We ran HSE06 on PtCs₄As₂ (R3̄m) and found that its calculated minimum direct band gap is 1.02 eV. We ran HSE06 on UCaCsCl₆ (P3̄1c) and found that its calculated minimum direct band gap is 3.40 eV. We ran r2SCAN on Ag₆BaO₄ (Pnna) and found that its calculated minimum direct band gap is 1.31 eV. When Rb2KLaBr6 (P21/c) is calculated with HSE06, the calculated minimum direct band gap is 5.89 eV, the calculated energy gap including spin-orbit interaction is 5.75 eV and the calculated minimum vertical band gap in the presence of SOC is 5.75 eV. When Gd₂CBr₂ (P3̄m1) is calculated with r²SCAN+rVV10, the calculated minimum direct band gap is 0.62 eV. When V₄Ni₂O₉ (Cc) is calculated with HSE06, the calculated minimum direct band gap is 1.63 eV. When GaCoLa₂O₆ (R3̄) is calculated with HSE06, the calculated minimum direct band gap is 3.71 eV. We ran r²SCANh on PaScS₄ (R3̄m) and found that its calculated minimum direct band gap is 1.82 eV, its calculated energy gap including spin-orbit interaction is 1.53 eV, its density is 5.24 g/cm³ and its signed distance to the hull of all other phases (positive above) is 135 meV per atom. When BeCaNaF₅ (C2/c) is calculated with HSE06, the calculated minimum direct band gap is 8.88 eV and the calculated energy gap including spin-orbit interaction is 8.88 eV. We ran HSE06 on Ir2SnP2Te (Pc) and found that its calculated minimum direct band gap is 0.54 eV, its density is 10.36 g/cm³ and its signed distance to the hull of all other phases (positive above) is 100 meV per atom. When Cr₈InCd₃AsSe₃S₁₂ (P1) is calculated with HSE06, the calculated minimum direct band gap is 1.42 eV. We ran HSE06 on KEuPS4 (P21/m) and found that its calculated minimum direct band gap is 2.17 eV. We ran HSE06 on La2NdGa3Al2O12 (I41/acd) (remark: 4f levels left out) and found that its calculated minimum direct band gap is 5.09 eV and its calculated energy gap including spin-orbit interaction is 5.08 eV. When AgCa₂O₃ (C2/m) is calculated with HSE06, the calculated minimum direct band gap is 1.53 eV. When ErCsP₂O₇ (P2₁/c) is calculated with HSE06 (remark: 4f levels left out), the calculated minimum direct band gap is 6.99 eV. We ran HSE06 on bixbyite aluminum(III) oxide (Ia3̄) and found that its calculated minimum direct band gap is 7.35 eV and its calculated energy gap including spin-orbit interaction is 7.32 eV. In experiments on Al2O3 (α, R-3c), the band gap is 8.8 eV (300 K) and the band gap is 8.8 eV (direct). We ran HSE06 on AuGeP (P21/c) and found that its calculated minimum direct band gap is 0.89 eV. When CdK₂GeSe₄ (I4̄) is calculated with HSE06, the calculated minimum direct band gap is 2.49 eV and the calculated energy gap including spin-orbit interaction is 2.46 eV. When Al₂HgCsI₈ (P3̄) is calculated with r²SCAN+rVV10, the calculated minimum direct band gap is 0.43 eV and the calculated energy gap including spin-orbit interaction is 0.26 eV. We ran HSE06 on WMnCeNaO₆ (R3m) and found that its calculated minimum direct band gap is 2.52 eV. When UMgBa₃S₆ (R3̄c) is calculated with HSE06, the calculated minimum direct band gap is 2.46 eV. When TlHfS2Cl (P21/m) is calculated with HSE06, the calculated minimum direct band gap is 2.15 eV, the calculated energy gap including spin-orbit interaction is 2.13 eV and the calculated minimum vertical band gap in the presence of SOC is 2.14 eV. We ran HSE06 on V₂PdSrO₈ (P3̄m1) and found that its calculated minimum direct band gap is 3.26 eV and its calculated energy gap including spin-orbit interaction is 3.22 eV. When RbSbCl₂F₂ (P2/c) is calculated with HSE06, the calculated minimum direct band gap is 4.59 eV, the calculated energy gap including spin-orbit interaction is 4.50 eV and the calculated minimum vertical band gap in the presence of SOC is 4.53 eV. When C₃H₁₀Br₃NSn (P2₁) is calculated with HSE06, the calculated minimum direct band gap is 3.22 eV, the calculated energy gap including spin-orbit interaction is 2.99 eV and the calculated minimum vertical band gap in the presence of SOC is 2.99 eV. We ran HSE06 on BaTeS₃ (Pnma) and found that its calculated minimum direct band gap is 2.95 eV and its calculated energy gap including spin-orbit interaction is 2.69 eV. We ran HSE06 on Ga₂TeSe₂ (I4₁md) and found that its calculated minimum direct band gap is 2.68 eV and its calculated energy gap including spin-orbit interaction is 2.42 eV. We ran r²SCANh on CdCl2-type cobaltous chloride (cell and atomic positions from r²SCAN+U+rVV10) and found that its calculated minimum direct band gap is 3.46 eV. As measured, CoCl2 (R-3m) has an optical gap of 3.35 eV (single crystal, charge-transfer absorption edge). When ordered Hg₀.₅Cd₀.₅Te₀.₂S₀.₈ (I4̄) is calculated with HSE06, the calculated minimum direct band gap is 0.97 eV. When Ge2TeSe (R3m) is calculated with r²SCANh, the calculated minimum direct band gap is 1.20 eV, the density is 5.60 g/cm³ and the signed distance to the hull of all other phases (positive above) is 82 meV per atom. We ran HSE06 on Zn3MoS4 (P-42m) and found that its calculated minimum direct band gap is 1.28 eV, its density is 4.19 g/cm³ and its signed distance to the hull of all other phases (positive above) is 326 meV per atom. We ran HSE06 on monoclinic lanthanum orthotantalate (P2₁/c) and found that its calculated minimum direct band gap is 5.16 eV, its calculated energy gap including spin-orbit interaction is 5.01 eV and its calculated minimum vertical band gap in the presence of SOC is 5.11 eV.